DFT results

tetragonal Al6PAs3Sb2 (P-4m2, no. 115) by r²SCAN -> m_h* (harmonic average over directions) 0.265 m_e
Nd2W2O9 (P21/c) by r²SCAN -> average electron effective mass 4.00 m_e
tetragonal Al3Co2Mo (P4/mmm, no. 123) by SevenNet-l3i5 (machine-learned potential) -> formation energy -0.45 eV per atom
Sc2SeS2 (P-3m1), (0001) surface by r²SCAN+rVV10 -> E_vac − E_VBM 6.51 eV
monoclinic Cs2TeS4 (C2/m, no. 12) by HSE06 -> calculated min. direct gap 2.43 eV, bandgap calculated with spin–orbit coupling (SOC) 2.16 eV, calculated lowest direct bandgap including spin-orbit interaction 2.40 eV
orthorhombic RuCoTi2Ge2 (Pmc21, no. 26) by mBEEF -> DOS within ~0.4 eV of E_F 0.650 states/eV per atom
tetragonal InAu2LaGe (P4/nmm, no. 129) by r²SCAN -> La-5d N(E_F) per eV per La atom 0.59, La-4f N(E_F) per eV per La atom 0.095, Au-5d N(E_F) per eV per Au atom 0.083, In-5s N(E_F) per eV per In atom 0.035, In-5p N(E_F) per eV per In atom 0.28, Ge-4s N(E_F) per eV per Ge atom 0.028
monoclinic Ni5Ir (C2/m, no. 12) by PBEsol -> magnetization M 0.50 μ_B/atom
rhombohedral TiS2 (R-3m, no. 166) by r²SCAN+D3(BJ)+SOC -> cell volume per atom 19.7 Å3/atom; vs lab value: TiS2 (C2/m): volume 39.12 Å³/atom (diffraction)
orthorhombic VAs (Cmcm, no. 63) by r²SCAN -> avg. Bader vol. (V) 10.6 Å3, avg. Bader vol. (As) 22.1 Å3
tetragonal Ca8As5Br (I-4, no. 82) by HSE06, with r²SCAN's spin-orbit correction -> calculated absorber band gap in the cell 2.05 eV
tetragonal Rh14NiMg (P4/mmm, no. 123) by r²SCAN -> cell volume per atom 13.7 Å3/atom
orthorhombic PtAgAsS2 (Cmc21, no. 36) by r²SCAN -> E_nonpolar − E_polar 312 meV atom⁻¹
monoclinic BaTeO3 (P21/m, no. 11), native Ba interstitial (Ba_i) by r²SCAN with HSE06 band edges (remark: further charges may be stable) -> no. of unpaired electrons for defect charge +2 0.00, no. of unpaired electrons for defect charge +1 1
cubic Ge3P4 (P-43m, no. 215) by r²SCAN -> formation energy relative to the convex hull 45 meV atom⁻¹, cohesive energy E_c 3.57 eV per atom, calculated density 3.98 g/cc
monoclinic In2Ag2SeS3 (C2, no. 5), F atom occupying a Se lattice site (F_Se) by r²SCAN+rVV10 with HSE06 band edges -> (1+/0) level relative to the valence band maximum 1.33 eV, (1+/0) level's depth below the conduction band minimum 0.02 eV, (0/1−) level relative to the valence band maximum 1.33 eV, (0/1−) level's depth below the conduction band minimum 0.02 eV
RbTlS (C2/m), neutral Tl-on-S antisite, 36-atom cell by DD-r²SCANH (remark: doubtful) -> calculated maximum gap around the Fermi energy 1.575 eV
monoclinic Ir2La6SeS3 (C2/m, no. 12) by r²SCAN+rVV10 -> zz component of the Se electric-field-gradient tensor in its principal axis system 1.84 ×10²¹ V/m², EFG asymmetry parameter η at the Se site 0.42
tetragonal AlCuW (P4/nmm, no. 129) by MACE-MPA-0 (machine-learned potential) -> cell volume per atom 14.5 Å3/atom
tetragonal Sn2V5Ta (P-4m2, no. 115) by r²SCAN -> zz component of the Ta electric-field-gradient tensor in its principal axis system 3.20 ×10²¹ V/m², EFG asymmetry parameter η at the Ta site 0.90, Ta quadrupolar coupling constant C_Q (absolute value) 246 MHz, highest ν_NQR(Ta) 48.0 MHz, zz component of the Sn electric-field-gradient tensor in its principal axis system -4.14 ×10²¹ V/m², EFG asymmetry parameter η at the Sn site 0.38
tetragonal PtHfZr (P4/nmm, no. 129) by PBEsol -> lowest zone-centre optic mode frequency (negative when imaginary) 72.50 cm^-1
cubic PdMn2S4 (Fd-3m, no. 227) by HSE06 -> calculated energy gap for one spin direction 1.38 eV
rhombohedral VGaMn3Se8 (R3m, no. 160) by PET-OMat-S (machine-learned potential) -> formation energy -0.55 eV per atom
hexagonal Mg3N2 (P63/mmc, no. 194) by r²SCAN (remark: without LO-TO splitting) -> ω_max(Γ) 688 cm^-1